Computed values

Calculations on AgGaSc in No. 187 (-0.75% uniaxial strain along [1-100]) with r2SCAN meta-GGA yield a lowest optical phonon at the zone centre (negative if imaginary) of 94.99 cm⁻¹.
Calculations on Ti4NbCo in P4/mmm with r2SCAN meta-GGA yield a magnetisation of 0.058 T and a spin polarisation at Fermi level of 5 %.
With PBEsol+D3, we obtain for Ge2O6SrZn in No. 148 a calculated smallest direct gap of 3.098 eV.
Calculations on InBr3 (indium tribromide) in No. 12 (at 300 K) with r2SCAN+rVV10 yield a cubic forces at classical thermal displacements percent of harmonic of 20, a four phonon percent of heat carrying phonons scattering of 11 and a tunnelling percent of conductivity of 7.
With MACE-MPA-0 (machine-learned potential), we obtain for N2V3 in No. 167 a volume of 10 Å³/atom.
Calculations on Y3PdAl3Sn2 in P-62m with r2SCAN meta-GGA yield a colour CIELAB (L*) of 75, a colour CIELAB (a*) of 1, a colour CIELAB (b*) of -3 and a colour CIELAB (C*) of 3.
With mBEEF, we obtain for SbSc2Sn in No. 166 an energy of formation of -0.7 eV/atom.
With r2SCAN+U, we obtain for Ba3MnNb2O9 (barium manganese niobate) in No. 164 a rms displacement at 298 K (Ba, c) of 0.082 Å, a rms displacement at 298 K (Ba, perpendicular to c) of 0.082 Å, a rms displacement at 298 K (Mn, c) of 0.072 Å, a rms displacement at 298 K (Mn, perpendicular to c) of 0.072 Å, a rms displacement at 298 K (Nb, c) of 0.055 Å and a rms displacement at 298 K (Nb, perpendicular to c) of 0.059 Å.
Calculations on InLuS2 in No. 194 with MACE-MPA-0 (machine-learned potential) yield an elastic constant C44 of 21.30 GPa, a Poisson's ratio (Hill average) of 0.231, a longitudinal speed of sound in a polycrystal of 3.487 km/s, a transverse speed of sound in a polycrystal of 2.064 km/s and an elastic Debye temperature of 233.2 K.
Calculations on BaLaMnNbO6 in P1 with r2SCAN+U and HSE06 (remark: signs depend on the cell's orientation) yield a piezoelectric stress coefficient (e31) of -0.06 C/m², a piezoelectric stress coefficient (e32) of -0.39 C/m², a piezoelectric stress coefficient (e33) of -1.24 C/m², a piezoelectric stress coefficient (e34) of 0.48 C/m², a piezoelectric stress coefficient (e35) of -0.04 C/m² and a piezoelectric stress coefficient (e36) of 0.09 C/m².
Calculations on a magnesium antisite on the arsenic site (Mg_As) in AsI6MgRb in No. 149 with r2SCAN+rVV10 with HSE06 band edges (remark: further charges may be stable) yield a transition level above valence band (0/-1) of 1.25 eV and a transition level below conduction band (0/-1) of 1.97 eV.
Calculations on BiLaO4 in No. 88 with r2SCAN + spin-orbit coupling yield a undoped conductivity over relaxation time (a, 900 K) of 0.00055 ×10¹⁸ per Ω m s and a undoped conductivity over relaxation time (c, 900 K) of 0.00052 ×10¹⁸ per Ω m s.
Calculations on O7P2VZn in No. 2 with r2SCAN+U yield an elastic constant (C44) of 48.1 GPa, an elastic constant (C55) of 93.7 GPa, an elastic constant (C66) of 67.4 GPa, an elastic constant (C14) of -11.6 GPa, an elastic constant (C15) of 21.0 GPa and an elastic constant (C16) of -0.9 GPa.
Calculations on InN2Sc in No. 166 (at 9 GPa) with LDA+SOC yield a calculated smallest direct gap of 2.779 eV.
Calculations on a (110)-oriented BiGaPd2Ti2 surface in No. 122 (6.5 Å film) with r2SCAN meta-GGA yield a surface energy of 1.5 J/m2.
Calculations on Sc5Si6 in No. 65 with r2SCAN meta-GGA yield a resistivity times mean free path along worst axis of 43.9 ×10⁻¹⁶ Ω m².
With RPA@r2SCAN, we obtain for Ti2N in R-3m an energy of formation of -1.2 eV/atom. In experiments on Ti2N (P42/mnm), the formation enthalpy is -397.4 kJ/mol (handbook value quoted as experimental).
With r2SCAN meta-GGA, we obtain for ZnV2O6 in C2/c an energy above hull of 51 meV/atom, a cohesive energy of 5.38 eV/atom and a density of 4.72 g/cm³. Experiment gives ZnV2O6 (C2) a density of 4350 kg/m³.
Calculations on Cs3GdO3 in No. 12 with r2SCAN+rVV10 yield a mean electron mass of 0.57 m_e.
With r2SCAN+U, we obtain for alpha-VO(TeO3) in P21/c an isochoric specific heat at 298 K of 0.460 J/(g K).
With DFT (PBEsol), we obtain for TiSe (titanium(II) selenide) in No. 194 (-1% uniaxial strain along [0001]) a lattice constant a of 3.370 Å, a lattice constant c of 6.693 Å, a density of 6.398 g/cm³, a mean distance to the nearest neighbour of 2.566 Å, a shortest distance from Se to its first shell of neighbours of 2.566 Å and a longest distance from Se to its first shell of neighbours of 2.566 Å. Experiment gives unstrained TiSe (NiAs type, P63/mmc) a = 3.572, c = 6.205 Å.
With r2SCAN meta-GGA, we obtain for NiRh5Zn6 in Immm a calculated band gap of 0.0 eV.
With r2SCAN meta-GGA, we obtain for In3La3Pd2 in No. 189 a resistivity times mean free path along worst axis of 29.2 ×10⁻¹⁶ Ω m².
With vdW-DF, we obtain for CsRb3Pt2Bi2Sb2 in Amm2 (1 + 1 superlattice) (remark: doubtful: it includes the strain energy of another functional's geometry) an energy of formation of -0.5 eV/atom.